{"compound": "Ba8Pd3Cu", "space_group": "R-3m", "system": "Pt substituting for Pd, 1 in 6", "method": "r2SCAN+D3(BJ)-ATM", "D(E) averaged from about 0.4 eV below to about 0.4 eV above E_F [states/eV per atom]": 0.762}
{"compound": "Li4SrP2", "space_group": "R-3m, #166", "system": "La replacing Sr", "method": "HSE06", "(+/0) donor level above the valence band [eV]": 1.62, "(+/0) donor level below the conduction band [eV]": 0.03}
{"compound": "La3In2Ga", "space_group": "P-3m1, #164", "system": "biaxially strained by -0.8% in the (11-20) plane", "method": "PBEsol", "cell volume per atom [Å^3/atom]": 28}
{"compound": "TaFe2Ru", "space_group": "F-43m", "method": "r2SCAN", "interband imaginary permittivity ε″ at 0.5 eV": 69, "interband imaginary permittivity ε″ at 0.75 eV": 49, "interband imaginary permittivity ε″ at 1 eV": 76, "interband imaginary permittivity ε″ at 1.25 eV": 48, "interband imaginary permittivity ε″ at 1.5 eV": 32, "interband imaginary permittivity ε″ at 2 eV": 26}
{"compound": "RbAgPtCl6", "space_group": "P312", "method": "r2SCAN+rVV10", "m_h (∥ ab) [mₑ]": 23, "effective mass of holes in the c direction [mₑ]": 23}
{"compound": "C12H20N2NiO12", "space_group": "P-1, #2", "method": "r2SCAN+U+rVV10", "cell volume per atom [Å^3/atom]": 8, "observed": "volume 8.73 Å³/atom (100 K, diffraction)"}
{"compound": "K2MnCl4·2H2O", "space_group": "I-42m, #121", "method": "r2SCAN+U", "electron DOS effective mass [mₑ]": 0.41, "conduction-band effective DOS at room temperature [cm⁻³]": 6.7e+18, "E(next same-spin CB) − E(lowest CB) [eV]": 0.25, "hole eff. mass [mₑ]": 2.7, "valence-band density-of-states effective mass [mₑ]": 4.3, "hole effective density of states (Nv) at room temperature [cm⁻³]": 2.3e+20}
{"compound": "Ta5W4Ru", "system": "thin film exposing the (110) face, roughly 9 angstroms thick", "method": "r2SCAN", "D(E) averaged from about 0.2 eV below to about 0.2 eV above E_F [states/eV per atom]": 0.752}
{"compound": "Ba3Au4In4", "space_group": "Immm", "method": "r2SCAN", "elastic modulus c11 [GPa]": 88.5, "elastic modulus c12 [GPa]": 49.2, "elastic modulus c13 [GPa]": 33.2, "elastic modulus c22 [GPa]": 69.7, "elastic modulus c23 [GPa]": 32.2, "elastic modulus c33 [GPa]": 73.3}
{"compound": "VN(100)/NbP(001) junction", "method": "r2SCAN+rVV10", "shortest nearest-neighbor distance across the interface [Å]": 2.10}
{"compound": "LiInSi2N4", "space_group": "I-42m", "method": "r2SCAN", "formation energy [eV atom⁻¹]": -0.9}
{"compound": "Nb2CS", "space_group": "Pmmn", "method": "the learned potential PET-MAD, at its own relaxed structure and not DFT's", "equilibrium volume predicted by a machine-learned interatomic potential [Å^3/atom]": 14.12, "ML-potential energy of formation for structures optimised with the same potential [eV atom⁻¹]": -0.864, "machine-learned force field energy above the hull of competing phases at MLFF-optimised geometries [meV atom⁻¹]": 95}
{"compound": "BaAgP", "space_group": "P63/mmc", "method": "r2SCAN+rVV10 and r2SCAN", "peak center of the strongest Raman line [cm⁻¹]": 226, "percent area of the most intense Raman band": 76, "scattering efficiency of the strongest Raman-active phonon [×10⁻⁹ per cm per sr]": 2300, "summed Raman efficiency ΣS_i (all peaks) [×10⁻⁹ per cm per sr]": 3000, "average electronic dielectric constant": 10.78}
{"compound": "Sc4FeCo3", "space_group": "P4/mmm, #123", "method": "LDA", "remark": "doubtful", "D(E) averaged from about 0.2 eV below to about 0.2 eV above E_F [states/eV per atom]": 0.673}
{"compound": "Ir2Co3", "space_group": "I4/mmm", "system": "(110) surface, 5.6 Å film", "method": "PBEsol", "computed band gap E_g [eV]": 0.0}
{"compound": "HfTaP", "space_group": "Pnma", "method": "r2SCAN", "bulk modulus K [GPa]": 196}
{"compound": "AgSbO3", "space_group": "Fd-3m, #227", "system": "p-type carriers", "method": "r2SCAN + spin-orbit coupling", "remark": "The undoped crystal's own electrons and holes change the coefficient by 10 μV/K or more up to 10¹⁸ per cm³ at 600 K and up to 10¹⁹ at 900 K, and the second set's often at heavier doping and lower temperature too. Those values, of which some even have their sign reversed, hang on the gap, and on giving electrons and holes the same relaxation time. r2SCAN usually makes a gap too narrow. HSE06 gives these bands a gap of 2.00 eV; The holes are so heavy that they may hop rather than move in bands, which the calculation assumes", "thermoelectric power (TEP) at 900 K with doping of 1e+18 per cubic centimetre [μV K⁻¹]": -404, "thermoelectric power (TEP) at 900 K with doping of 1e+19 per cubic centimetre [μV K⁻¹]": 223, "thermoelectric power (TEP) at 900 K with doping of 1e+20 per cubic centimetre [μV K⁻¹]": 495, "thermoelectric power (TEP) at 900 K with doping of 1e+21 per cubic centimetre [μV K⁻¹]": 305}
{"compound": "rock salt CaS", "method": "r2SCAN", "electron DOS effective mass [mₑ]": 1.1, "conduction-band effective DOS at room temperature [cm⁻³]": 2.8e+19, "spacing of the two lowest CBs [eV]": 3.20, "hole eff. mass [mₑ]": 0.88, "valence-band density-of-states effective mass [mₑ]": 1.8, "hole effective density of states (Nv) at room temperature [cm⁻³]": 5.8e+19}
{"compound": "Sr6MnIn(BO3)6", "space_group": "P-1", "system": "at 300 K", "method": "r2SCAN+U", "phononic part of the thermal conductivity for heat flow along the crystallographic a axis [W/mK]": 2.4, "phonon thermal conductivity along b [W/mK]": 2.3, "lattice thermal conductivity along the c axis [W/mK]": 2.3}
{"compound": "VBO4", "space_group": "P2_1, #4", "method": "r2SCAN", "computed band gap E_g [eV]": 3.3}
{"compound": "Ruddlesden-Popper Sr3Fe2O6", "system": "strained +1.5% in shear between [001] and [110]", "method": "PET-OMat-S (machine-learned potential)", "remark": "not the ground state; without LO-TO splitting", "highest Γ-point phonon frequency [cm⁻¹]": 626}
{"compound": "ZnTeO4", "space_group": "P2_1/c, #14", "method": "r2SCAN+rVV10", "shear modulus [GPa]": 83, "E-modulus [GPa]": 210}
{"compound": "Fe2CoNi5", "space_group": "Pbam, #55", "method": "r2SCAN", "Drude plasma energy ħΩ_p [eV]": 6.23, "v_F,rms [×10⁵ m/s]": 6.50, "interconnect figure of merit ρλ [×10⁻¹⁶ Ω m²]": 10.5, "lowest Drude plasma frequency [eV]": 6.15, "largest principal value of ω_p [eV]": 6.35, "figure of merit ρλ along the optimal transport axis [×10⁻¹⁶ Ω m²]": 9.58}
{"compound": "amorphous Si3N4", "system": "Se on N's site, mean over sites", "method": "HSE06", "remark": "this method missed its lab check in oxides; a learned potential made the glass; only 1 of 6 sites gave a value", "vertical (Franck–Condon) +1 → +2 transition level above the VBM [eV]": -0.33, "vertical (Franck–Condon) +1 → +2 transition level below the CBM [eV]": 4.80}
{"compound": "Ga2BiSbO8", "space_group": "Immm", "method": "MS1", "cell volume per atom [Å^3/atom]": 11}
{"compound": "SrCuScTe2Se", "space_group": "Cmcm, #63", "method": "r2SCAN+rVV10", "rms displacement u_rms of Sc along [100] at T = 298 K [Å]": 0.094, "RMS atomic displacement (Sc, b axis, 298 K) [Å]": 0.098, "rms displacement of Sc along c at 298 K [Å]": 0.105, "rms displacement u_rms of Te along [100] at T = 298 K [Å]": 0.093, "RMS atomic displacement (Te, b axis, 298 K) [Å]": 0.092, "rms displacement of Te along c at 298 K [Å]": 0.094}
{"compound": "AgBSe2", "space_group": "P2_1, #4", "method": "r2SCAN+rVV10", "m*_e (∥ layers) [mₑ]": 0.57, "electron DOS effective mass [mₑ]": 1.5, "conduction-band effective DOS at room temperature [cm⁻³]": 4.6e+19, "spacing of the two lowest CBs [eV]": 1.21, "hole eff. mass [mₑ]": 1.7, "in-plane m_h* [mₑ]": 1.4}
{"compound": "VPt7Ge2", "space_group": "I4/mmm, #139", "system": "Hf replacing vanadium, 1/5 substitution", "method": "SevenNet-l3i5 (machine-learned potential)", "substitution energy [eV]": -2.3}
{"compound": "NaLaZr2O6", "space_group": "P4/mmm, #123", "method": "PBEsol", "formation energy [eV atom⁻¹]": -3.2}
{"compound": "amorphous Ta80Pb20 oxide", "method": "r2SCAN+rVV10", "remark": "a learned potential made the glass; this method failed its lab check; its conductivities tend to be low", "100 K thermal conductivity by the Allen-Feldman (AF) method [W/mK]": 0.310, "150 K thermal conductivity by the Allen-Feldman (AF) method [W/mK]": 0.412, "200 K thermal conductivity by the Allen-Feldman (AF) method [W/mK]": 0.486, "250 K thermal conductivity by the Allen-Feldman (AF) method [W/mK]": 0.540, "400 K thermal conductivity by the Allen-Feldman (AF) method [W/mK]": 0.632, "500 K thermal conductivity by the Allen-Feldman (AF) method [W/mK]": 0.662}
{"compound": "Mg4Au3", "space_group": "R-3m, #166", "method": "r2SCAN", "product of resistivity and electron mean free path along the least favourable axis [×10⁻¹⁶ Ω m²]": 23.9}
{"compound": "ZnTiN2", "space_group": "I-42d, #122", "method": "r2SCAN", "static dielectric constant": 14}